Formula  Symmetry  Case  Method  Remark  Result  lab value
r-boron monosulfide  -  -  r2SCAN+rVV10  -  vibrational free energy (50 K) 93 meV/atom; vibrational free energy (100 K) 93 meV/atom; vibrational free energy (200 K) 89 meV/atom; vibrational free energy (298 K) 79 meV/atom; vibrational free energy (600 K) 19 meV/atom; vibrational free energy (1000 K) -112 meV/atom  -
CeHf2MoO8  Cmmm  -  r2SCAN+U  -  electrons per atom (filled shells, Mo 4d) 3.6; band centre from the valence band top (filled shells, Mo 4d) -3.58 eV; electrons per atom (filled shells, O 2p) 4.9; band centre from the valence band top (filled shells, O 2p) -3.44 eV  -
rubidium metaphosphate  P21/c  mobile electrons  r2SCAN + spin-orbit coupling  -  Seebeck coefficient at 600 K (doping 1e+18 per cm³) -491 μV/K; Seebeck coefficient at 600 K (doping 1e+19 per cm³) -295 μV/K; Seebeck coefficient at 600 K (doping 1e+20 per cm³) -123 μV/K  -
Mn2CoZn  P4mm  -  r2SCAN  -  mean Bader charge (Mn) 0.28 e; mean Bader charge (Co) -0.35 e; mean Bader charge (Zn) -0.20 e  -
cubic spinel Ge2SiN4  -  -  PBEsol  -  calculated smallest direct gap 1.650 eV  -
CeRu2As2  I4/mmm  on the lattice of CeRu2P2  r2SCAN  -  density of states within about 0.2 eV of the Fermi level 0.789 states/eV per atom  -
PbSi5C2  Amm2  -  PBEsol  -  lowest optical phonon at the zone centre (negative if imaginary) 68.81 cm⁻¹  -
La3YS6  P3m1  -1.5% biaxial strain in the (11-20) plane, other dimensions held  PBEsol  -  lowest optical phonon at the zone centre (negative if imaginary) 62.39 cm⁻¹; mean electronic relative permittivity 7.619; long-wavelength refractive index (mean over directions) 2.760  -
Mn(SO2)2(AsF6)2  Fdd2  -  r2SCAN+U  -  volume 15 Å³/atom  volume 14.80 Å³/atom (diffraction)
Nb2NiSi2  P4/mbm  -  HSE06  -  density of states within about 0.2 eV of the Fermi level 0.423 states/eV per atom; shear modulus (Hill average) 109.3 GPa; Young's modulus (Hill average) 278.8 GPa; elastic constant C11 308.5 GPa; elastic constant C12 124.8 GPa; elastic constant C13 177.0 GPa  -
Ba2AgCu  R3m  (11-20) in-plane biaxial strain of -2%  HSE06  -  lowest optical phonon at the zone centre (negative if imaginary) 46.15 cm⁻¹  -
Sr2SiS4  Ama2  -  r2SCAN + spin-orbit coupling  -  valence spin splitting 0.00 meV; conduction spin splitting 0.00 meV  -
In3SnO6  R-3  -  r2SCAN+rVV10  -  shear modulus 36 GPa; Young's modulus 93 GPa  -
BaSbH  P1  (010) in-plane biaxial strain of -3%  PBEsol  -  volume 27 Å³/atom  -
Na2Cu4S3  C2/m  Zn-for-Cu substitution, on the 4i (0.09, 0, 0.01) site  r2SCAN with HSE06 band edges  further charges may be stable  transition level above valence band (+1/-1) 0.62 eV; transition level below conduction band (+1/-1) 0.15 eV  -
fluorite-type thorium dioxide  -  neutral vacant O site, neutral charge state  CCSD(T) embedded in RPA+  this method missed its lab check  formation energy (against half a free O2 molecule) 7.46 eV  -